DFT results

Calculations on TaSi [No. 65] with PBE yield an electronic density of states near the Fermi level (within about 0.2 eV) of 0.415 states/eV per atom, a ⟨v_F⟩ of 8.207 10⁵ m/s, a modulus of rigidity (Hill average) of 88.10 GPa, a modulus of elasticity (Hill average) of 227.3 GPa, a VRH Poisson's ratio of 0.290 and an isotropic aggregate V_P of 5.212 km s⁻¹.
Calculations on KBaAu2Sb2 [No. 164] with r2SCAN+rVV10 yield a formation energy of -0.75 eV atom⁻¹.
With r2SCAN+U, we obtain for Mn2TcF6 [No. 162] a ρ of 4.20 g cm⁻³.
With r2SCAN, we obtain for AgInGeSe4 [I-4] an ε(0) of 10.0.
With r2SCAN+rVV10, we obtain for NaPd2AlO6 [No. 63] a mean atomic volume of 12.5 A^3/atom.
Calculations on RbBaLuF6 [No. 149] with r2SCAN yield a mean atomic volume of 20.6 A^3/atom.
With HSE06, we obtain for CaPtF6 [R-3] a computed lowest direct bandgap of 4.97 eV.
Calculations on Mg3ZnSe4 [No. 8] with PBE+D3 yield a formation energy of -1.12 eV atom⁻¹.
Calculations on Na4Tl15Te20 [I4] with r2SCAN+rVV10 yield a wavenumber of the softest optical phonon of 23 cm-1, a highest Γ-point phonon frequency without LO–TO splitting of 154 cm-1 and a frequency of Na vibrating in phase with its periodic images of 84 cm-1.
Calculations on Pt2GaAl3 [No. 224] with r2SCAN+rVV10 yield a transparency bandwidth above the lowest plasmon energy of 0.00 eV, a bandwidth of hyperbolic dispersion of 0.00 eV, a CIELAB chroma C*_ab of 24, a CIELAB L* of 93, an a* value of -7 and a b* (yellowness/blueness) of 23.
Calculations on trigonal K2GeF6 with r2SCAN yield an ε(0) of 6.3.
With HSE06, we obtain for NbS2Cl2 [C2/m] a computed band-gap energy of 2.43 eV. In experiments on it, the band gap is 1.89 eV (single crystal, 298 K, indirect, optical absorption).
With r2SCAN+U, we obtain for K2MnPdF6 [No. 83] a net magnetic moment μ of 0.00 μB/atom.
With LDA, we obtain for ReIr3B2 [No. 139] an attenuation length at a wavelength of 30.4 nm from time-dependent DFT of 17.2 nm, an attenuation length at a wavelength of 58.4 nm from time-dependent DFT of 4.8 nm, a reflectivity at 30.4 nm (TDDFT) of 1.45 % and a reflectivity at 58.4 nm (TDDFT) of 38.2 %.
With r2SCANh, we obtain for orthorhombic perovskite AgNbO3 [No. 57] a computed lowest direct bandgap of 3.01 eV, a ρ of 6.79 g cm⁻³ and a decomposition energy ΔE_d (compound minus competing phases) of 10 meV/atom. Measurements on it find a band gap of 2.8 eV (polycrystal, UV-vis absorption). Measurements on AgNbO3 (phase not stated) find a density of 6.8 g/cm³ (theoretical (X-ray) density).
With PBE, we obtain for GaBAs2 [P-4m2] (+2.4% biaxial strain in the (001) plane) an energy relative to the unstrained structure of 10.75 meV/atom and a mean in-plane stress (negative in compression) of 3.652 GPa.